Computed values

DFT (r2SCAN) run on La1 Rh1 Sn2 (Cmcm, #63), dilute Ru impurity (remark: it replaces Rh) finished: dissolution enthalpy under solute-saturated conditions = 0.17 eV, change in volume on solute incorporation = 0.4 Å³ per solute atom
DFT (r2SCAN) run on NaBeSb (P63/mmc) finished: V/N = 23.1 Å^3/atom [measured: volume 23.10 Å³/atom (diffraction)]
r²SCAN+rVV10 run on SrPb2TeSe2 (P-3m1) finished: shallow-donor binding energy in the hydrogenic effective-mass approximation = 1.8 meV, orbit radius of a donor electron in the hydrogenic model = 87.5 Å, static relative permittivity ε_r screening a point charge = 46.8
DFT (r2SCAN) run on ScNbCo4 (F-43m), +2% biaxial strain in the (110) plane, other dimensions held finished: electronic density of states near the Fermi level (within about 0.2 eV) = 1.302 states/eV per atom, strain energy per atom = 15.01 meV/atom, mean in-plane stress σ_∥ (positive = tensile) = 8.935 GPa
HSE06+SOC run on Au1 F1 (P21/m, #11) finished: intrinsic conductivity per unit relaxation time (σ/τ) at room temperature = 0.056 ×10¹⁸ per Ω m s, intrinsic conductivity per unit relaxation time (σ/τ) at T = 600 K = 1.3 ×10¹⁸ per Ω m s, intrinsic conductivity per unit relaxation time (σ/τ) at T = 900 K = 4.8 ×10¹⁸ per Ω m s
DFT (r2SCAN) run on Ga1 La1 O3 (I4/mcm, #140) finished: effective hole mass parallel to the ab plane = 1.7 m_0, c-axis hole effective mass = 1.0 m_0
r²SCAN+SOC run on N3 Sr2 Ta1 (C2/c, #15), mobile electrons finished: thermoelectric power at 600 K and a carrier density of 1e+18 cm⁻³ = -742 μV/K, thermoelectric power at 600 K and a carrier density of 1e+19 cm⁻³ = -544 μV/K, thermoelectric power at 600 K and a carrier density of 1e+20 cm⁻³ = -346 μV/K, thermoelectric power at 600 K and a carrier density of 1e+21 cm⁻³ = -157 μV/K
r²SCAN+U+rVV10 run on RbCuVCl6 (C2) finished: V/N = 27.2 Å^3/atom
hybrid DFT (HSE06) run on SrTaF7 (P21/m), (001) surface, ending in half a plane of F over half a plane of F and TaF2, from the bulk band edges finished: E_vac − E_VBM = 11.38 eV
DFT (r2SCAN) run on Ga1 Ni8 Si2 (C2/m, #12) finished: average partial charge on nickel by Bader partitioning = -0.19 e, average partial charge on gallium by Bader partitioning = 0.39 e, average partial charge on silicon by Bader partitioning = 0.58 e
PET-OMat-S (machine-learned potential) run on CaZrCo2 (P4/mmm) finished: V/N = 17.7 Å^3/atom
DFT-LDA run on Cs2TcF6 (P-3m1) finished: electronic density of states near the Fermi level (within about 0.4 eV) = 0.932 states/eV per atom
r²SCAN with HSE06 band edges run on Ba1 F5 Ga1 (P212121, #19), Ga self-interstitial (Ga_i) (remark: further charges may be stable) finished: (3+/2+) triple donor level above the valence band = 4.62 eV, (3+/2+) triple donor level below the conduction band = 3.91 eV, (2+/+) double donor level above the valence band = 4.63 eV, (2+/+) double donor level below the conduction band = 3.91 eV
DFT (r2SCAN) run on Ba1 Li1 S1 Sc1 Se2 (Cmcm, #63), -1% biaxial strain in the (100) plane finished: strain energy per atom = 1.633 meV/atom, mean in-plane stress σ_∥ (positive = tensile) = -1.126 GPa
DFT (r2SCAN) run on Al2 Fe3 Ga1 Ni3 Ta3 (Imm2, #44) finished: V/N = 13.1 Å^3/atom
r²SCAN+rVV10 run on In2 S2 Se2 Zn1 (P1, #1) finished: average self-force constant of Zn = 101 N/m, average self-force constant of In = 155 N/m, average self-force constant of Se = 127 N/m, average self-force constant of S = 132 N/m
DFT (r2SCAN) run on Al3 La2 Ni7 (P2/m, #10) finished: colour parameter L* = 80, CIE a* = 0.00, color parameter b* = 7, colour coordinate C* (CIELAB) = 7
DFT (r2SCAN) run on Ge3 H6 O4 Ru1 Sr12 (Im-3, #204) finished: V/N = 19.9 Å^3/atom
r²SCAN with HSE06 band edges run on H1 K1 O8 P2 Zr1 (P2/c, #13), Cl substituting for O (Cl_O), site 4g at 0.25 0.29 0.21, in the growth that favours it most finished: formation energy at the VBM for charge state +1 = -1.72 eV, formation energy at the VBM for charge state 0 = 3.16 eV, formation energy at the VBM for charge state -1 = 7.06 eV
an optimally tuned hybrid (PBE-based, with a spin-orbit correction) run on O3 S1 Zn4 (I-42m, #121) finished: min. direct gap minus E_g (optimally tuned hybrid DFT) = 0.00 eV
DFT (r2SCAN) run on B7 Cr1 Nb3 (Cmcm, #63), (100) surface plane, top layer B7 Cr1 Nb3, then B7 Cr1 Nb3 finished: WF = 4.85 eV
DFT (r2SCAN) run on As2 B3 Sb1 (Imm2, #44) finished: lowest zone-centre optic mode frequency (negative when imaginary) = 147.3 cm-1, Tr(κ_L)/3 at room temperature = 283.6 W/m·K, average lattice thermal conductivity of the isotopically pure crystal at room temperature = 353.9 W/m·K
r²SCAN+SOC run on Bi2 Ge3 Te6 (R-3m, #166), mobile holes (h⁺) (remark: The undoped crystal's own electrons and holes change the coefficient by 10 μV/K or more up to 10¹⁸ per cm³ at 300 K, up to 10²⁰ at 600 K and up to 10²⁰ at 900 K, and the second set's often at heavier doping and lower temperature too. Those values hang on the gap, and on giving electrons and holes the same relaxation time. r2SCAN usually makes a gap too narrow. HSE06 gives these bands a gap of 0.19 eV) finished: thermoelectric power at room temperature and a carrier density of 1e+18 cm⁻³ = 260 μV/K, thermoelectric power at room temperature and a carrier density of 1e+19 cm⁻³ = 299 μV/K, thermoelectric power at room temperature and a carrier density of 1e+20 cm⁻³ = 171 μV/K
r²SCAN+U+rVV10 run on LiV2F10·2H2O (P1) finished: energy above the convex hull = 33 meV/atom, density = 2.83 g/cm3
DFT (r2SCAN) run on full-Heusler MnCo2Ge, +1.6% uniaxial strain along [111] finished: electronic density of states near the Fermi level (within about 0.2 eV) = 0.328 states/eV per atom, average Fermi velocity = 5.315 10⁵ m/s, spin polarisation in the vicinity of the Fermi level = 75.47 %, maximum site-projected spin moment = 3.260 μ_B, strain energy per atom = 3.063 meV/atom, uniaxial stress (+ tensile, − compressive) = 5.196 GPa [measured: unstrained MnCo2Ge (L21, Fm-3m): ordered moment 3.6 μB (for Mn)]
r²SCAN+rVV10 run on Nb1 S2 Se4 Ta2 (P3m1, #156) finished: ω_p = 1.91 eV, square root of the mean-square Fermi velocity = 2.47 ×10⁵ m/s, figure of merit ρ_0λ = 38.4 ×10⁻¹⁶ Ω m², minimum plasma frequency = 1.23 eV, max. plasma freq. = 2.17 eV, ρλ product along the best axis = 29.9 ×10⁻¹⁶ Ω m²
r²SCAN+U run on CaCo4O8 (C2/m) finished: net magnetic moment μ = 0.00 μB/atom
r²SCAN+rVV10 run on Ba1 Pd1 Se3 Y1 (P21/m, #11) finished: colour parameter L* = 56, CIE a* = 2, color parameter b* = -5, colour coordinate C* (CIELAB) = 5
r²SCAN+rVV10 run on Cs2Na2Bi2TeS3 (Pc) finished: ΔE_f = -0.92 eV per atom
DFT (r2SCAN) run on Mo1 O4 Sr1 (Cmcm, #63) finished: highest polar LO phonon frequency = 946 cm-1
r²SCAN+rVV10 run on Ag1 Na2 Se6 Y3 (C2/m, #12) finished: ΔE_f = -1.79 eV per atom
DFT (r2SCAN) run on ordered Mg2IrSn0.5Ge0.5 (P-6m2, #187) finished: average Bader volume of Mg = 6.4 Å3, average Bader volume of Ir = 37.1 Å3, average Bader volume of Sn = 24.1 Å3, average Bader volume of Ge = 22.2 Å3